Calculated properties

Calculations on Sc5PdIn4 (P4/mmm) with r2SCAN yield a perceptual lightness L* of 74, a colour parameter a* of -1, a b* coordinate in CIELAB colour space of -1 and a CIELAB chroma of 2. With r²SCAN with HSE06 band edges, we obtain for a V_Li center in C2 Li1 O2 (C2/m, monoclinic) (growth conditions giving the lowest defect formation energy) (remark: further charges may be stable) a defect formation energy ΔH_D,q (q = -1, E_F = E_V) of 2.49 eV. With r²SCAN and r²SCAN+rVV10, we obtain for Ge4 S3 Se1 (Pm, monoclinic) (remark: has imaginary modes) an electronic dielectric constant of 12.3, a refractive index (RI) of 3.51, a birefringence of 1.688, an electronic zero-frequency reflectivity R(0) of 0.310, an electronic polarizability α_e of 35.0 Å³ per formula unit and an ω_LO,max of 324 1/cm. With r2SCAN, we obtain for Fe1 Mo1 Nb4 (P4/mmm, tetragonal) a d_NN(Nb–Fe) of 2.71 angstrom and a d_NN(Nb–Mo) of 2.77 angstrom. With r2SCAN, we obtain for Ca3 Rh2 Sb3 (Cmcm, orthorhombic) a volume of 23.8 Å³/atom. With r2SCAN, we obtain for Ca3 Ge2 Pd2 (Pbcm, orthorhombic) an unscreened plasma frequency of 2.03 eV, a Fermi-surface rms average of v_F of 3.20 ×10⁵ m/s, a bulk resistivity × electron mean free path of 40.7 ×10⁻¹⁶ Ω m², an ω_p,min of 1.07 eV, a max. plasma freq. of 2.74 eV and a figure of merit ρλ along the optimal transport axis of 24.2 ×10⁻¹⁶ Ω m². With DD-RSH-CAM, we obtain for a Vac_O center in O8 Sc1 Te2 V1 (P21/c, monoclinic) (4e site (0.24, 0.57, 0.86)) a double donor level (1+/2+) above E_v of 2.05 eV and a double donor level (1+/2+) below E_c of 3.06 eV. With r2SCAN, we obtain for Ru1 Sb2 Sc6 (P-62m, hexagonal) a K_0 of 81 GPa. With r2SCAN, we obtain for Rb2SeO4 (Pnma) a number of electrons in occupied 4p states per Rb atom of 6.0, a Rb 4p-band center vs. VBM (occupied states) of -8.27 eV, a number of electrons in occupied 4p states per Se atom of 1.4, a Se 4p-band center vs. VBM (occupied states) of -4.68 eV, a number of electrons in occupied 2p states per O atom of 5.0 and an O 2p-band center vs. VBM (occupied states) of -1.63 eV. With r2SCAN, we obtain for a dilute Fe impurity in Co2 In1 Zr2 (P4/mbm, tetragonal) (remark: it replaces Co; with a chemical potential of -0.11 eV for the replaced atom) an E_sol relative to the pure solute element of 0.40 eV. With HSE06+D3(BJ), we obtain for S3 Se3 Sn1 Zr2 (P3m1, trigonal) a stiffness matrix element C33 of 51.93 GPa, a stiffness matrix element C44 of 15.22 GPa and a ν_VRH of 0.224. With HSE06, we obtain for Ga3AlPAs3 (Amm2) (+1.5% biaxial strain in the (001) plane, other dimensions held) a computed bandgap of 1.49 eV. Calculations on Bi2 Cu1 (C2/m, monoclinic) with r²SCAN+rVV10 yield a volume of 24.6 Å³/atom. Calculations on Cd3ZnS2Te2 (R3m) (+1% biaxial strain in the (0001) plane) with Stillinger-Weber (force field) yield a strain energy per atom of 1.662 meV/atom and an average of the two in-plane principal stresses (tension taken as positive) of 0.951 GPa. With r²SCAN with spin–orbit coupling, we obtain for Mg2 Mn1 O6 Sn1 (R3, rhombohedral) a spin magnetization μ₀M of 0.34 T. With r²SCAN+rVV10, we obtain for Bi3 Li2 Rb1 S3 Se3 (C2/m, monoclinic) a magnetic moment of 0.00 μ_B/atom. Calculations on interstitial Ni in c-Zr3N4 (I-43d) with r²SCAN, against HSE06's band edges yield a donor energy level below the bottom of the conduction band of 1.07 eV and a deepest defect transition level, from the nearer of the VBM and CBM of 0.50 eV. Calculations on Cu2 Mg1 Se4 Ti1 (I-42m, tetragonal) with r2SCAN yield a d_NN(Ti–Se) of 2.41 angstrom, a d_NN(Cu–Se) of 2.42 angstrom and a d_NN(Mg–Se) of 2.58 angstrom. Calculations on Al1 Ba2 Ca1 (Imm2, orthorhombic) with r2SCAN yield a saturation magnetisation μ_0M_s of 0.002 T and a spin polarization P at the Fermi energy of 6 %. Calculations on Bi1 Sn2 Te6 Tl3 (C2/m, monoclinic) with r²SCAN+rVV10 yield a mean Bader atomic volume of thallium of 30.3 Å^3, a mean Bader atomic volume of bismuth of 26.9 Å^3, a mean Bader atomic volume of tin of 23.9 Å^3 and a mean Bader atomic volume of tellurium of 38.4 Å^3. Calculations on Mn2PdBi2 (Cm) with r²SCAN+rVV10 yield a volumetric mass density of 9.32 g/cm3, an energy above the lowest-energy combination of other phases of 55 meV/atom, a crystal binding energy relative to isolated atoms of 3.47 eV per atom and a N(E_F) of 0.37 per eV per atom. Calculations on Mg1 Ni6 Sn6 (P6/mmm, hexagonal) with r2SCAN yield a bare Drude plasma energy of 3.74 eV, a smallest principal value of unscreened ħω_p of 3.11 eV, a first (lowest) plasmon energy of 15.44 eV, an α_s (opaque sample) of 43 %, a T_lum (film thickness 10 nm) of 26 % and a hyperbolic bandwidth of 0.00 eV. Calculations on amorphous Ge–As–Se (42 at.% Ge, 28 at.% As and 30 at.% Se) with r²SCAN+rVV10 (remark: a learned potential made the glass; this method failed its lab check; its conductivities tend to be low) yield a thermal conductivity at 600 K from Allen-Feldman theory of 0.219 W/(m·K). In the lab, unstrained TaNO (P21/c) shows a volume of 10.66 Å³/atom (diffraction). With LC-ωPBE, we obtain for anatase-type TaNO (under biaxial strain of -3% in the (001) plane) a volume of 12.6 Å³/atom.